- SrCl2O4 (Ccce, 28 atoms per cell, 293 K, diffraction): unit-cell volume (measured) 455.9 Å³, or 16.28 Å³ per atom
- Rb2TaCl6 (tetragonal, I4/mmm, 18 atoms per cell, 20 K, powder XRD refinement): unit-cell volume (measured) 493.6 Å³, or 27.42 Å³ per atom
- Se (hexagonal, P3121, 3 atoms per cell, X-ray diffraction): unit-cell volume (measured) 81.12 Å³, or 27.04 Å³ per atom
- W2Zr (MgCu2 type, Fd-3m, Z = 8): unit-cell volume (measured) 442.5 Å³, or 18.44 Å³ per atom
- Hg3S2F2 (cubic, I213, Z = 4): unit-cell volume (measured) 539.4 Å³, or 19.26 Å³ per atom
- H11RhC6NClO2 (P-1, Z = 2, 180 K, diffraction): unit-cell volume (measured) 492.2 Å³, or 11.19 Å³ per atom
- Ho2CuB8O16 (Pbam, 54 atoms per cell, diffraction): unit-cell volume (measured) 529.8 Å³, or 9.81 Å³ per atom
- Fe2W (MgZn2 type (C14), P63/mmc, Z = 4): unit-cell volume (measured) 150.6 Å³, or 12.55 Å³ per atom
- SrZnSi (Ni2In type, P63/mmc, 6 atoms per cell, X-ray diffraction): unit-cell volume (measured) 144.4 Å³, or 24.07 Å³ per atom
- H10WC2S3N2O (P21/c, 76 atoms per cell, 293 K, diffraction): unit-cell volume (measured) 892.7 Å³, or 11.75 Å³ per atom
- Ba5Ho8Zn4O21 (I4/m, Z = 2, diffraction): unit-cell volume (measured) 1082 Å³, or 14.23 Å³ per atom
- Ta4Ni2N (eta (filled Ti2Ni type), Fd-3m, Z = 16): unit-cell volume (measured) 1529 Å³, or 13.65 Å³ per atom
- Y2O3 (Ia-3, 80 atoms per cell, diffraction): unit-cell volume (measured) 1190 Å³, or 14.87 Å³ per atom
- Pt2Si (ZrH2 type, I4/mmm, 6 atoms per cell): unit-cell volume (measured) 91.43 Å³, or 15.24 Å³ per atom
- ZrSiS (tetragonal layered, P4/nmm, 6 atoms per cell): unit-cell volume (measured) 101.3 Å³, or 16.88 Å³ per atom
- YHg (CsCl type, Pm-3m, Z = 1): unit-cell volume (measured) 49.71 Å³, or 24.86 Å³ per atom
- TbAl2 (Cu2Mg type, Fd-3m, Z = 8): unit-cell volume (measured) 486.9 Å³, or 20.29 Å³ per atom
- PbBi2Te4 (R-3m, hexagonal axes, 21 atoms per cell, powder X-ray diffraction): unit-cell volume (measured) 712.6 Å³, or 33.93 Å³ per atom
- Y2GeO5 (C2/c, Z = 8, 300 K, diffraction): unit-cell volume (measured) 901.7 Å³, or 14.09 Å³ per atom
- LiTaGeO5 (C2/c, Z = 4, diffraction): unit-cell volume (measured) 403 Å³, or 12.59 Å³ per atom
- AgNiF3 (cubic perovskite, Pm-3m, Z = 1): unit-cell volume (measured) 60.98 Å³, or 12.20 Å³ per atom
- TlMnF3 (cubic perovskite, Pm-3m, 5 atoms per cell, 60 K): unit-cell volume (measured) 76.12 Å³, or 15.22 Å³ per atom
- Ba4NaAl2B8Cl3O18 (P42nm, Z = 2, 293 K, diffraction): unit-cell volume (measured) 989.4 Å³, or 13.74 Å³ per atom
- BaFe2P2 (I4/mmm, Z = 2): unit-cell volume (measured) 183.5 Å³, or 18.35 Å³ per atom
- CeNi5 (D2d, P6/mmm, 6 atoms per cell): unit-cell volume (measured) 82.36 Å³, or 13.73 Å³ per atom
- CdH16C6Br4N2 (Pnma, 116 atoms per cell, 293 K, diffraction): unit-cell volume (measured) 1425 Å³, or 12.28 Å³ per atom
- CaWO4 (I41/a, Z = 4, diffraction): unit-cell volume (measured) 312.6 Å³, or 13.03 Å³ per atom
- CsK2 (C14 Laves (MgZn2 type), P63/mmc, Z = 4): unit-cell volume (measured) 1052 Å³, or 87.63 Å³ per atom
- KDyS2 (R-3m, hexagonal axes, Z = 3, 294 K, diffraction): unit-cell volume (measured) 308.1 Å³, or 25.68 Å³ per atom
- Bi2Sr2CuO6 (tetragonal, I4/mmm, Z = 2): unit-cell volume (measured) 357.1 Å³, or 16.23 Å³ per atom
- Ti5Re24 (I-43m, Z = 2, diffraction): unit-cell volume (measured) 886.4 Å³, or 15.28 Å³ per atom
- PH4O4 (Pccn, 72 atoms per cell, diffraction): unit-cell volume (measured) 722 Å³, or 10.03 Å³ per atom